Computed values

| Compound | Space group | System | measured | Theory | Remark | Result |
|---|---|---|---|---|---|---|
| amorphous Hf₀.₃₃La₀.₂₆Al₀.₂₄Y₀.₁₇O₁.₆₆₅ | - | - | - | r2SCAN+rVV10 | a learned potential made the glass | harmonic specific heat at 100 K 0.152 J g⁻¹ K⁻¹; harmonic specific heat at 150 K 0.225 J g⁻¹ K⁻¹; harmonic specific heat at 200 K 0.282 J g⁻¹ K⁻¹; harmonic specific heat at 250 K 0.324 J g⁻¹ K⁻¹; harmonic specific heat at 300 K 0.354 J g⁻¹ K⁻¹; harmonic specific heat at 400 K 0.393 J g⁻¹ K⁻¹ |
| silver zinc indium selenide AgZnInSe₃ | Cm, no. 8 | - | - | DFT (r2SCAN) | - | lowest optical-branch frequency at the BZ center (negative for an imaginary mode) 31.02 cm⁻¹; Tr(κL)/3 at 300 K 2.079 W/m-K; directionally averaged lattice thermal conductivity at 300 K without isotope scattering 2.092 W/m-K |
| scandium nickel antimonide Sc₃Ni₈Sb | R3m, no. 160 | - | - | DFT (r2SCAN) | - | unscreened plasma frequency 1.92 eV; r.m.s. Fermi speed 1.59 ×10⁵ m/s; ρ0λ product 22.7 ×10⁻¹⁶ Ω m²; lowest free-carrier plasma energy 1.92 eV; maximum plasma frequency 1.93 eV; resistivity × MFP along the best axis 22.4 ×10⁻¹⁶ Ω m² |
| Al₆As₂PSb₃ | P3m1, no. 156 | - | - | SCAN+rVV10 | - | electron effective mass 0.23 m_0 |
| Eu₄SSe₂Te | Cmmm, no. 65 | - | - | SevenNet-0 (machine-learned potential) | - | Voigt–Reuss–Hill shear modulus 23.80 GPa; VRH Young's modulus 59.38 GPa; VRH Poisson's ratio 0.247; vL (polycrystal) 3.311 km s⁻¹; vt (polycrystal) 1.919 km s⁻¹; Debye temperature (elastic) 204.7 K |
| calcium rhodium ruthenium oxide CaRhRuO₆ | P-31c, no. 163 | - | - | r2SCAN shifted to the HSE06 gap | - | ordinary refractive index at 589 nm 1.83; refractive index nc at 589 nm 3.74 |
| copper scandium indium oxide Cu₂ScInO₄ | P-3m1, no. 164 | - | - | hybrid DFT (HSE06) | - | calculated energy band gap 2.11 eV |
| cubic BAs | F-43m | - | smallest direct gap = 4.12 eV (298 K, ellipsometry), density = 5.22 g/cm³ | hybrid DFT (HSE06) | - | calculated minimum direct band gap 4.12 eV; ρ 5.24 g/cm³; signed distance to the hull of all other phases (positive above) 14 meV/atom |
| copper tantalum oxide Cu₂TaO₄ | Pnma, no. 62 | - | - | r2SCAN+rVV10 | - | ρ 8.07 g/cm³; signed distance to the hull of all other phases (positive above) 45 meV/atom; crystal binding energy relative to isolated atoms 5.86 eV/atom |
| calcium bismuth selenide Ca₂Bi₂Se₅ | P-3m1, no. 164 | La incorporated on the Ca sublattice (LaCa), in the growth that favours it most | - | r2SCAN+rVV10 with HSE06 band edges | - | formation energy ΔEf with the Fermi level at the center of the bandgap 0.24 eV |
| strontium palladium platinum arsenide Sr₂PdPt₄As₃ | P-4m2, no. 115 | - | - | DFT (r2SCAN) | - | ε′(633 nm) 3.0; imaginary part of the dielectric function at 633 nm 15 |
| Hg₂MgSSe₂ | Cmc2₁, no. 36 | - | - | r2SCAN with spin–orbit coupling | The undoped crystal's own electrons and holes change the coefficient by 10 μV/K or more up to 10¹⁸ per cm³ at 900 K, and the second set's often at heavier doping and lower temperature too. Those values hang on the gap, and on giving electrons and holes the same relaxation time. r2SCAN usually makes a gap too narrow. HSE06 gives these bands a gap of 1.21 eV | intrinsic Seebeck coefficient at 600 K -527 uV/K; intrinsic Seebeck coefficient at 900 K -356 uV/K |
| In3GaP4 | P-43m | electrons | - | HSE06 with spin–orbit coupling | - | thermopower S with 1e+18 carriers/cm³ at 300 K -204 uV/K; thermopower S with 1e+19 carriers/cm³ at 300 K -68 uV/K; thermopower S with 1e+20 carriers/cm³ at 300 K -35 uV/K |
| Ge4SiC3 | P3m1 | - | - | GFN1-xTB (tight binding) | - | lowest optical-branch frequency at the BZ center (negative for an imaginary mode) 47.96 cm⁻¹ |
| Ba₂C₆MgN₆O₆ | R-3, no. 148 | - | - | DFT (r2SCAN) | - | elastic stiffness constant C11 197 GPa; elastic stiffness constant C12 46.0 GPa; elastic stiffness constant C13 35.6 GPa; elastic stiffness constant C33 79.2 GPa; elastic stiffness constant C44 14.5 GPa; elastic stiffness constant C14 -8.5 GPa |
| orthorhombic N₂SiZn | Pna2₁, no. 33 | - | - | DFT (r2SCAN) | - | average on-site force constant of Zn 166 N/m; average on-site force constant of Si 552 N/m; average on-site force constant of N 378 N/m |
| LaY₂In₆ intermetallic | P6/mmm, no. 191 | neutral Y-site vacancy (VY), 27-atom cell | - | DFT (r2SCAN) | - | average outward relaxation of the first-neighbor shell around the defect -0.065 Å; largest atomic shift in the host crystal 0.102 Å |
| Ba6Te3SeS2 | C2/m | - | - | r2SCAN+rVV10 | - | shear modulus G 21.6 GPa; Young's modulus E 54.4 GPa; Poisson's ratio σ 0.26; ρ 4.89 g/cm³; bulk modulus (K) 37.6 GPa; elastic anisotropy index Aᵁ 1.2 |
| AgBSe₂ | I-42d, no. 122 | - | - | DFT (r2SCAN) | - | phonon frequency ω of the mode with the highest Raman intensity 201 cm⁻¹; percentage contribution of the strongest mode to the total integrated Raman intensity 18; scattering efficiency of the strongest Raman line 400 ×10⁻⁹ per cm per sr; sum of the scattering efficiencies of all Raman lines 2200 ×10⁻⁹ per cm per sr; mean ε∞ 8.06 |
| AsIn₂LiS₂ | I-4m2, no. 119 | - | - | hybrid DFT (HSE06) | - | calculated min. direct gap 1.574 eV; hole eff. mass (directional harmonic avg.) 0.357 m_0 |
| K2SbF5 | Cmcm | holes | - | HSE06 with spin–orbit coupling | The holes are so heavy that they may hop rather than move in bands, which the calculation assumes | (PF/τ)_max (300 K) 8.2 ×10¹⁰ W/(m K² s); (PF/τ)_max (600 K) 11 ×10¹⁰ W/(m K² s); (PF/τ)_max (900 K) 11 ×10¹⁰ W/(m K² s) |
| MnWO4 | Cm | - | MnWO4 (P2/c): volume = 11.53 Å³/atom (diffraction) | BEEF-vdW | - | mean atomic volume 12.1 Å³ per atom |
| Cs₂F₆NaSb | R-3m, no. 166 | - | - | DFT (r2SCAN) | - | m*_DOS (electrons) 6.7 m_0; conduction-band effective DOS at 300 K 4.4e+20 per cm³; splitting between the lowest and second-lowest conduction bands 0.00 eV; mh 13 m_0; density of states effective mass of holes 23 m_0; Nv at 300 K 2.8e+21 per cm³ |
| As₂SSc₃ | Immm, no. 71 | - | - | optB88-vdW | doubtful: it includes the strain energy of another functional's geometry | enthalpy of formation -1.69 eV/atom |